First-principles data

Al2GaN3 (I4/mmm) | DFT-PBEsol | second-order elastic constant C13 172.3 GPa | second-order elastic constant C33 410.2 GPa | second-order elastic constant C44 268.9 GPa | Hill-averaged Poisson ratio 0.193 | isotropic aggregate V_P 9.871 km s⁻¹ | transverse acoustic velocity v_T in polycrystalline form 6.088 km s⁻¹
BiCl3 (Pnnm) | r²SCAN+D4 | mean atomic volume 30 Å3/atom [experiment: BiCl3 (Pna21): volume 27.58 Å³/atom (diffraction)]
Co2MnC (Cmcm) | DFT (r2SCAN) | mean atomic volume 11 Å3/atom
VLi2O2N (C2/m) | hybrid DFT (HSE06) | computed direct gap E_g^dir 3.24 eV
NiLi2P2 (I-4m2) | DFT (r2SCAN) | highest Γ-point phonon frequency without LO–TO splitting 538 cm^-1 | lowest optic-mode frequency ω_opt,min 184 cm^-1 | r.m.s. frequency √⟨ω²⟩ of the vibrational modes 316 cm^-1
Hf4CaN5 (R-3m) | DFT (r2SCAN) | mass per unit volume 11.31 g/cm^3 | energy relative to the most stable decomposition products 12 meV atom⁻¹ | cohesive energy per atom 7.01 eV atom⁻¹ | density of states at the Fermi level 0.22 per eV per atom
ordered In0.5Al0.5Sb (P-4m2), -2.25% biaxial strain in the (001) plane, other dimensions held | PET-OMAD-S (machine-learned potential) | energy relative to the unstrained structure 10.29 meV atom⁻¹ | mean in-plane stress σ_∥ (positive = tensile) -2.483 GPa
BaSr2Ag3P3 (P-62m) | DFT (r2SCAN) | mean atomic volume 25 Å3/atom
Mg5Sb2Te2 (R-3m) | DFT (r2SCAN) | conduction-band density of states effective mass 0.87 mₑ | r2SCAN conduction-band effective mass in the lightest direction 0.25 mₑ | effective mass m* of electrons along the axis of largest mass from the r²SCAN meta-GGA 0.44 mₑ | splitting between the lowest and next conduction bands at the conduction band minimum 0.78 eV | hole DOS mass 1.23 mₑ | minimum eigenvalue of the hole effective-mass tensor 0.57 mₑ
CdCuO2 (C2) | DFT (r2SCAN) | mean atomic volume 12 Å3/atom
HgCa2N (Cmcm) | r²SCAN+rVV10 | width of the transparency window above the lowest plasmon 0.00 eV | hyperbolic window width ΔE 0.51 eV | chroma in the L*a*b* color space 7 | CIE 1976 lightness (L*) 65 | CIELAB a* 7 | b* color value (+ yellow, − blue) 1
NbTiBa2O5S (P4mm), wavelength: 633, thickness: 10 | DFT (r2SCAN) | spectrally averaged (400–700 nm) volume-normalised absorption of a small nanosphere in water 2.4 μm² per μm³ | spectrally averaged (700–1350 nm) volume-normalised absorption of a small nanosphere in water 15.1 μm² per μm³ | avg. imaginary dielectric constant from band-to-band transitions (800–2500 nm) 5.9
Au3Na2KSe3 (P2_1/m) | DFT (r2SCAN) | mass per unit volume 6.30 g/cm^3 | energy relative to the most stable decomposition products 13 meV atom⁻¹ | cohesive energy per atom 3.08 eV atom⁻¹
BiPdSe (P2_13) | DFT-PBEsol (remark: without LO-TO splitting) | top zone-centre optical mode 181 cm^-1
AgMgSb (F-43m) | DFT-PBEsol | mean atomic volume 23 Å3/atom [experiment: AgMgSb (I-4c2): volume 22.27 Å³/atom (diffraction)]
GaCsBr3 (Fm-3m) | hybrid DFT (HSE06) | computed direct gap E_g^dir 1.98 eV
SrIn2Cl4 (I-42d) | DFT (r2SCAN) | ion-clamped dielectric constant 4.36
rocksalt YN (Fm-3m) | hybrid DFT (HSE06) | computed band gap 1.1 eV [experiment: band gap 1.5 eV]
KBeB3N4 (C2) | DFT (r2SCAN) | mass per unit volume 1.87 g/cm^3 | energy relative to the most stable decomposition products 13 meV atom⁻¹ | cohesive energy per atom 5.94 eV atom⁻¹
PdMgF6 (R-3) | DFT-PBEsol | mean atomic volume 12 Å3/atom [experiment: volume 12.06 Å³/atom (diffraction)]
Ta2CaBa3O9 (P6_3/mmc) | DFT-PBEsol | m_e* 0.89 mₑ
TiLiRbO3 (Cmcm) | DFT (r2SCAN) | m_e* 2.13 mₑ
In3N2P (P3m1) | DFT-PBE (remark: doubtful: it includes the strain energy of another functional's geometry) | formation enthalpy 0.1 eV atom⁻¹
Ni3Co5 (P4/mmm) | DFT (r2SCAN) | maximum atomic magnetic moment μ_max 2.00 μ_B | spontaneous magnetization 1.55 T | absolute DOS spin polarization at E_F 68 % | energy of the lowest non-ferromagnetic order relative to the ferromagnetic state 142 meV per magnetic atom
(110) InSc2Y2N5 surface (I4mm), 4.7 Å film | DFT-PBEsol | average distance from each atom to its closest neighbor 2.189 Å | slab thickness between the outermost nuclei 2.435 Å | smallest interatomic separation 2.045 Å
InRhRuTi (R-3m) | DFT (r2SCAN) | mass per unit volume 9.91 g/cm^3 | cohesive energy per atom 5.37 eV atom⁻¹ | density of states at the Fermi level 0.125 per eV per atom
Cr2Ti2CN3 (P4/mmm) | DFT (r2SCAN) | magnetization M 0.0 μB/atom
CuAu-ordered GaAlN2 (P-4m2) | DFT-PBEsol | cell parameter a 3.143 Å | c-axis lattice parameter 4.425 Å | mass per unit volume 4.737 g/cm^3 | average distance from each atom to its closest neighbor 1.909 Å
WSr3O6 (P2_1/c) | DD-r²SCANH with spin-orbit coupling | computed band gap 5.6 eV
solid solution of 50 mol% InAs in GaAs, Zn-doped at a level of 10^19.85 cm⁻³, grown under hydrogen (10^−1 bar, 900 °C, anion share 0.7) and thermally annealed at 400 °C | VASP (PBEsol with hybrid band edges) | base-10 logarithm of the hole concentration per cm³ 19.79 | acceptor ionization energy 0.0192 eV | common logarithm of the compensating charge per cubic centimetre 18.7 | supersaturation of the dopant -0.179 eV
fcc Li | DFT-PBEsol | D(E) averaged from about 0.4 eV below to about 0.4 eV above E_F 0.494 states/eV per atom | VRH shear modulus G 5.43 GPa | Hill Young's modulus E_H 14.44 GPa | second-order elastic constant C11 16.12 GPa | second-order elastic constant C12 12.97 GPa | second-order elastic constant C44 11.62 GPa [experiment: Li (Im-3m): shear modulus 4.4 GPa (Voigt-Reuss-Hill average of measured elastic constants); Li (bcc, Im-3m): Young's modulus 11.7 GPa]
(100) CuCo3 surface (I4/mmm), 7.0 Å film | MACE-MPA-0 (machine-learned potential) | γ_surf 2.1 J m-2